r2SCAN meta-GGA run on Br1 F6 P1 Pb1 [#1] finished: me* = 1.20 m_0
r2SCAN meta-GGA run on Ce2 O2 Te1 [#139] finished: stiffness matrix element C11 = 156 GPa, stiffness matrix element C12 = 38.5 GPa, stiffness matrix element C13 = 38.4 GPa, stiffness matrix element C33 = 105 GPa, stiffness matrix element C44 = 21.5 GPa, stiffness matrix element C66 = 53.7 GPa
r2SCAN meta-GGA run on Zr6RhTe2 [P-62m], dilute Co solute (remark: it replaces Rh; with a chemical potential of -2.0 eV for the replaced atom) finished: dissolution energy from the elemental solute = -0.90 eV
revPBE+D3 run on cubic perovskite KNbO3 finished: compression modulus = 178 GPa [observed: KNbO3 (Amm2): bulk modulus 142 GPa (high-pressure X-ray diffraction)]
r2SCAN meta-GGA run on Al3 Fe1 Mo2 [#166] finished: mean formation energy of a set of vacancies = 1.81 eV
HSE06 hybrid DFT run on Pb1 Yb1 Zn1 [#186] finished: computed band gap = 0.00 eV
r2SCAN+rVV10 run on Cs1 Eu1 S2 [#166] finished: Re(ε) at 633 nm = 4.0, ε″(633 nm) = 1.7
HSE06+SOC run on P3 Sb1 Sr6 [#11], electron carriers finished: Seebeck coefficient at 900 K and a carrier concentration of 1e+18 cm⁻³ = -568 μV K⁻¹, Seebeck coefficient at 900 K and a carrier concentration of 1e+19 cm⁻³ = -377 μV K⁻¹, Seebeck coefficient at 900 K and a carrier concentration of 1e+20 cm⁻³ = -216 μV K⁻¹, Seebeck coefficient at 900 K and a carrier concentration of 1e+21 cm⁻³ = -105 μV K⁻¹
DFT (PBEsol) run on Cu1 Fe3 [#25] finished: density ρ = 8.631 g/cm³, avg. NN distance rNN = 2.397 Å
r2SCAN meta-GGA run on Cu1 Ga3 Ni5 [#193] finished: bare intraband plasma frequency ħω_p = 4.34 eV, lowest principal unscreened plasma frequency = 4.10 eV, energy of the lowest plasmon mode = 14.89 eV, −Re(ε)/Im(ε) at a wavelength of 633 nm = 0.53, solar-weighted absorptance of an optically thick sample = 39 %, luminous transmittance of a 10 nm thick film = 40 %
r2SCAN+rVV10 run on Ca1 Cu1 Mn1 Te3 [#11] finished: √⟨u²⟩ per Cartesian component for Ca at 0 K = 0.060 Å, √⟨u²⟩ per Cartesian component for Cu at 0 K = 0.052 Å, √⟨u²⟩ per Cartesian component for Mn at 0 K = 0.052 Å, √⟨u²⟩ per Cartesian component for Te at 0 K = 0.042 Å
r2SCAN meta-GGA run on C14 Laves phase TiFe2 [P63/mmc] finished: formation enthalpy = -0.21 eV/atom [observed: formation enthalpy -87.4 kJ/mol (hexagonal, 298 K)]
r2SCAN meta-GGA run on Ni2 Rh1 S4 [#74] finished: mean atoms-in-molecules (AIM) basin volume for Ni = 11.0 Å³, mean atoms-in-molecules (AIM) basin volume for Rh = 13.3 Å³, mean atoms-in-molecules (AIM) basin volume for S = 18.3 Å³
r2SCAN meta-GGA run on Hf3Zr2Ge3 [P63/mcm] finished: ε2 at 0.5 eV excluding the intraband (Drude) term = 44, ε2 at 0.75 eV excluding the intraband (Drude) term = 34, ε2 at 1 eV excluding the intraband (Drude) term = 25, ε2 at 1.25 eV excluding the intraband (Drude) term = 20, ε2 at 1.5 eV excluding the intraband (Drude) term = 20, ε2 at 2 eV excluding the intraband (Drude) term = 24
PET-MAD-S 1.6+D3(BJ) (machine-learned potential) run on F6 Pb1 Sr1 [#148] finished: elastic constant C44 = 11.35 GPa, Poisson's ratio (Hill) = 0.313, aggregate compressional wave velocity VP = 3.568 km/s, polycrystalline shear wave velocity = 1.863 km/s, Debye temperature from elastic constants = 261.5 K
r2SCAN+rVV10 run on LiCuIn2Te4 [I-42m] finished: net magnetization = 0.00 μB/atom